Calculated properties

Ni3Si (Pm-3m), -0.8% uniaxial strain along [111]; PBEsol (remark: without LO-TO splitting); ω_max(Γ): 341 1/cm
Cu1 Pb4 Rb1 Te5 (I-4); r2SCAN; largest principal effective mass of holes: 2.05 m₀; m*_DOS,h: 6.34 m₀; energy separation to the next band at the valence band maximum: 0.14 eV; minimum VB1–VB2 splitting over states near the VBM: 0.00 eV; N_v*K* (electrons): 6.4
cubic CaF2, at p = 4 GPa; GW (G₀W₀@PBE); theoretical min. direct gap: 11.19 eV; vs experiment: CaF2 (Fm-3m) at ambient pressure: smallest direct gap = 12.1 eV (far-UV reflectance)
coldwellite (Pd3Ag2S), (211) facet; r2SCAN (remark: on (211), nearest to Pd); energy barrier for H2 dissociation from the molecularly adsorbed state (r²SCAN): 0.19 eV; r2SCAN transition-state energy for H2 dissociation: -0.47 eV; E_FS(H2 dissociation, adjacent fragments, r²SCAN): -0.94 eV
AgC5N6H3 (P21/c); HSE06; theoretical minimum direct band gap: 3.07 eV
As2 Ba1 Mg2 (C2/m); LDA; V/N: 25.7 Å3/atom
I3 O9 Tl1 (R-3); an optimally tuned hybrid (PBE-based, with a spin-orbit correction); theoretical band gap indirectness (E_dir − E_g) from the optimally tuned hybrid: 0.04 eV
YbCl2 (Pbca); HSE06; theoretical band gap E_g: 3.53 eV
rorisite (CaFCl) (P4/nmm); PET-OMAD-S+D3(BJ) (machine-learned potential); V/N: 16.1 Å3/atom; vs experiment: volume = 17.23 Å³/atom (diffraction)
Cu3 Ni2 S12 (P2/m); r²SCAN+rVV10; density: 4.08 g/cc; decomposition energy ΔE_d (compound minus competing phases): 46 meV per atom; E_coh: 3.71 eV/atom; electronic density of states at the Fermi level N(E_F): 0.33 per eV per atom
Bi2 Se1 Te2 (R-3m), isolated sheet, thickness 1 layer; PET-OMat-S+D3(BJ) (machine-learned potential); energy of cleavage: 0.40 J m-2
Si2GeSn (R3m), (11-20) surface, 8.1 Å film, hydrogen-capped; PBEsol; theoretical min. direct gap: 1.028 eV
rock-salt CaS (Fm-3m), -1.2% uniaxial strain along [001]; HSE06@PBE; theoretical band gap E_g: 3.46 eV; vs experiment: unstrained CaS (Fm-3m): band gap = 4.4 eV
solid solution of 50 mol% GaSb in GaAs, Zn-doped at a level of 10^18.17 cm⁻³, grown under hydrogen (10^−1 bar, 430 °C, anion share 0.6) and thermally annealed at 400 °C; VASP (PBEsol with hybrid band edges) (remark: in holes, at the solubility limit); log10 of the doping limit in cm⁻³: 19.66
As1 Bi1 (R3m); vdW-DF3-opt2; net magnetization: 0.00 μB per atom
Cs2 Pd1 Se4 (Cmcm); r²SCAN+rVV10; density: 5.19 g/cc; E_coh: 3.24 eV/atom